Calculated properties

Calculations on CsBi in #123 with r2SCAN yield a bulk modulus B0 of 22 GPa.
Calculations on K₂SnAs₂S₆ in #147 with rev-vdW-DF2 yield a crystal density of 3.18 g/cm³ and a decomposition energy ΔEd (compound minus competing phases) of -26 meV per atom. In the lab, K2SnAs2S6 (phase not stated) shows a density of 3.18 g/cm³ (calculated from X-ray cell).
Calculations on SrCrTeO₆ in #5 with r²SCAN+U yield a heat of formation of -2.09 eV atom⁻¹.
With r²SCAN+rVV10, we obtain for NaAcS2 in I41/amd an average volume per atom of 27.2 A^3/atom.
With r2SCAN, we obtain for AlB2-type TaB₂ (-1% (112̄0) biaxial strain) an average volume per atom of 9.0 A^3/atom. Experimentally, unstrained TaB2 (P6/mmm) has a volume of 8.93 Å³/atom (diffraction).
With r²SCAN+rVV10, we obtain for InAlN₂ in #160 (+3% (0001) biaxial strain, out-of-plane dimension fixed) an electron effective mass m* of 0.14 m_e.
Calculations on PaXeF₇ in #1 with r²SCAN+D4 yield a heat of formation of -2.85 eV atom⁻¹.
Calculations on KAuS in #63 with r2SCAN yield an electron effective mass m* of 0.66 m_e.
With LAK, we obtain for BaMgZnP₂ in #156 a heat of formation of -0.95 eV atom⁻¹.
With PET-OMAD-S (machine-learned potential), we obtain for BeZn₃Te₄ in #215 an average volume per atom of 26.5 A^3/atom.
With Boltzmann equation in r²SCAN, we obtain for LiBeAs in #129 (temperature: 300) an avg. lattice thermal conductivity (LTC) at room temperature with the r2SCAN meta-GGA of 8.6 W m-1 K-1, a lowest directional κL at room temperature (r2SCAN, phonon BTE) of 4.74 W m-1 K-1, a max/min LTC anisotropy at room temperature (DFT-r2SCAN + BTE) of 2.21, a r2SCAN BTE mode-averaged phonon linewidth normalized by frequency at room temperature of 3.0 % and a coherence fraction κC/(κP + κC) at room temperature from r2SCAN BTE calculations of 2 %.
With r2SCAN, we obtain for AuAg₂In in #164 an electronic density of states near the Fermi level (within about 0.2 eV) of 0.283 states/eV per atom and a mean magnitude of the group velocity on the Fermi surface of 11.05 10⁵ m/s.
Calculations on CuCrSe₂ in #160 with r2SCAN yield a net magnetization of 0.00 μB/atom.
Calculations on Gd₂OsB₆ in #51 with PBE yield a net magnetization of 1.56 μB/atom.
Calculations on SrBeN₃ in #127 with PBE yield a heat of formation of -0.63 eV atom⁻¹.
With AMSET without the carriers' screening of phonons (r²SCAN's bands fitted to HSE06's, with spin-orbit coupling), we obtain for CaAlSiH in #156 (temperature: 300, bands: hse06, carriers: holes, doping: 19) a p-type carrier mobility at room temperature computed with AMSET of 153 cm2/V·s, a hole drift mobility along the second-best axis at room temperature from AMSET of 157 cm2/V·s, a relative contribution of polar optical phonons to hole scattering in the pure crystal at room temperature of 88 %, a polar optical phonon scattering rate of holes in the pure crystal at room temperature of 22.8 per ps, a hole mobility at p = 10¹⁹ cm⁻³ and 300 K (AMSET) of 90 cm2/V·s and an AMSET electrical conductivity at room temperature for a hole concentration of 10¹⁹ cm⁻³ of 144 S/cm.
Calculations on L12 YPt₃ with PBE yield an average volume per atom of 17.5 A^3/atom. Experimentally, YPt3 (Pm-3m) has a volume of 16.84 Å³/atom (diffraction).
Calculations on TaTiGe2Si2 in F222 with r2SCAN yield an average volume per atom of 15.1 A^3/atom.
With r²SCAN+U, we obtain for Fe₇O₈ in #71 a crystal density of 5.45 g/cm³.
Calculations on K2PdCl4 in C2/m with r²SCAN+rVV10 yield a crystal density of 2.82 g/cm³, a decomposition energy ΔEd (compound minus competing phases) of 29 meV per atom and a cohesive energy per atom of 3.28 eV atom⁻¹. Measurements on K2PdCl4 (P4/mmm) find a density of 2.67 g/cm³ (flotation).
Calculations on SrLa2ON2 in P3m1 with at 0 K, r²SCAN+rVV10 yield a maximum clamped Pockels coefficient r^S of 11.76 pm/V, a n³r^S in the optimum orientation of 178.9 pm/V and a maximum ratio of clamped n³r to the dielectric constant in the field direction of 4.29 pm/V.
Calculations on C54 TiSi₂ with BLYP yield a computed energy band gap of 0.00 eV. Measurements on it find a band gap of 0 eV (a metal, no gap).
Calculations on NaCuO₂ in #63 with r2SCAN yield an average volume per atom of 12.9 A^3/atom. Experimentally, NaCuO2 (C2/m) has a volume of 11.44 Å³/atom (diffraction).
Calculations on InGa₃S₄ in #156 (under uniaxial strain of -3% in the [11̄00] direction) with PBE+D3(BJ) yield a computed min. direct gap of 1.423 eV.
Calculations on VReCl₆ in #148 with r²SCAN+U yield a computed lowest direct bandgap of 1.21 eV.
Calculations on LaRuSi in #129 with optB86b-vdW yield a net magnetization of 0.00 μB/atom.
With PBEsol, we obtain for La₃Al in #221 an Allen–Dynes logarithmic average frequency of 7.4 meV, a London magnetic penetration depth of the defect-free crystal of 72 nm, a clean-limit coherence length of 16 nm, a superconducting gap variation over the Fermi surface of 20 % and an electron–phonon coupling constant times mean square phonon energy of 124 meV².
With PBE+D3(BJ), we obtain for a 2D slab of PtS₂ in #164 (2 monolayers) a cleaving energy of 0.61 J/m².
With r²SCAN, we obtain for CuGaO₂–CuScO₂ alloy (35% CuScO₂) doped with Na to 10^16 cm⁻³, grown at 960 °C, anion share 0.5, copper share 0.6 and a hydrogen partial pressure of 10^0 bar, with a post-growth anneal at 500 °C (remark: hydrogen from H2 or its compound with the anion, whichever gives it the lower chemical potential) a log10 of the compensating charge density in cm⁻³ of 15.38.
Calculations on Tl₃SbS₃ in #160 with HSE06 yield a computed lowest direct bandgap of 2.10 eV.
With r2SCAN, we obtain for Cs₃Rb₃Y₂F₁₂ in #146 a crystal density of 3.61 g/cm³ and a cohesive energy per atom of 4.70 eV atom⁻¹.
Calculations on BeZnSeTe in #156 (-1.5% (0001) biaxial strain) with PET-MAD-S 1.6 (machine-learned potential) yield an E_strained − E_unstrained of 4.281 meV per atom and a mean biaxial stress (tension positive) of -2.076 GPa.